Calculated properties

Q: What does PBEsol give for Se4Sn5 in No. 87?
A: The V/N is 28.6 A^3/atom.

Task: estimate the r2SCAN result for Sc2Zr3N4 in P-3m1.
Answer: V/N 13.1 A^3/atom

Q: What does r2SCAN give for Pd5Se4 in No. 87?
A: The V/N is 18.6 A^3/atom.

Q: What does r2SCAN give for Li14O14Pd3Rb2 in No. 71?
A: The V/N is 10.0 A^3/atom.

Q: What does r2SCAN+rVV10 give for PdGaF7 in P-1?
A: The V/N is 11.6 A^3/atom.

Task: estimate the HSE06 result for YB3O6 in Ibam.
Answer: V/N 9.8 A^3/atom

Task: estimate the r2SCAN result for AsPd4Sb in No. 36.
Answer: V/N 16.6 A^3/atom

Q: What does PBEsol give for AlNi3Pt4 in I4/mmm?
A: The V/N is 13.1 A^3/atom.

Q: What does r2SCAN+rVV10 give for Hg2S3Zn in No. 9?
A: The V/N is 23.2 A^3/atom.

Q: What does SG4 give for Ti3Ni3In2Ga in Amm2?
A: The V/N is 14.9 A^3/atom.

Q: What does r2SCAN+SOC give for BaIn3Zn in No. 107?
A: The V/N is 27.4 A^3/atom.

Task: estimate the r2SCAN+rVV10 result for rubidium hypophosphite in No. 62.
Answer: V/N 15.2 A^3/atom
Experimentally, it has a volume of 16.05 Å³/atom (298 K, diffraction).

Q: What does PET-OMAD-S (machine-learned potential) give for MoTa6W in No. 139 (+1% biaxial strain parallel to (110))?
A: The V/N is 17.2 A^3/atom.

Q: What does r2SCAN+rVV10 give for GaSe3SnTl in No. 63?
A: The V/N is 27.9 A^3/atom.

Q: What does r2SCAN give for Ba2In2MgSr in No. 26?
A: The V/N is 37.7 A^3/atom.

Task: estimate the r2SCAN result for InPd6V in No. 123 (5 GPa).
Answer: V/N 14.8 A^3/atom